Simulation summary

DFT (r2SCAN) run on intermetallic Mg₃NiPt₂Sn₃ (Imm2, #44) finished: volume per atom = 20.1 Å³/atom
DFT (r2SCAN) run on CuZn₂GaSe₄ (copper zinc gallium selenide) (Pmn2₁, #31) finished: volume per atom = 22.3 Å³/atom
PET-MAD-S 1.6 (machine-learned potential) run on MgZnSe₂ (magnesium zinc selenide) (R3̄m, #166) finished: volume per atom = 19.7 Å³/atom
PET-OMAD-S (machine-learned potential) run on ZrCoAs (F-43m) finished: volume per atom = 16.1 Å³/atom
r2SCAN+rVV10 run on Cs₂Ba₂AsP (P4mm, #99) finished: volume per atom = 43.0 Å³/atom
r2SCAN+rVV10 run on Sr₃H₃I₂Br (P4/nmm, #129) finished: volume per atom = 24.5 Å³/atom
r2SCAN+rVV10 run on FrBaCl3 (I4/mcm) finished: volume per atom = 39.6 Å³/atom
DFT-PBE run on intermetallic YNi (Pm3̄m, #221) finished: volume per atom = 19.4 Å³/atom; vs experiment: YNi (Pnma): volume 20.34 Å³/atom (diffraction)
rSCAN run on face-centered cubic Pb finished: volume per atom = 31.1 Å³/atom; vs experiment: volume 30.33 Å³/atom (diffraction)
DFT (r2SCAN) run on U₂Mo₃Si₄ (uranium molybdenum silicide) (P2₁/c, #14) finished: volume per atom = 16.9 Å³/atom
DFT-PBE run on TaWB2 (Pmmn) finished: volume per atom = 10.9 Å³/atom
DFT (r2SCAN) run on intermetallic SrIn₂ (P6₃/mmc, #194) finished: volume per atom = 29.8 Å³/atom
DFT-PBE run on Ca₃CrN₃H (P6₃/m, #176) finished: volume per atom = 14.3 Å³/atom
MACE-MPA-0 (machine-learned potential) run on Ga4PAs3 (Pc) finished: volume per atom = 22.9 Å³/atom
hybrid DFT (HSE06) run on K₂TiTeO₆ (P4mm, #99) finished: volume per atom = 12.1 Å³/atom
DFT-PBE run on NaBaBO₃ (C2/m, #12) finished: volume per atom = 13.9 Å³/atom; vs experiment: volume 13.51 Å³/atom (diffraction)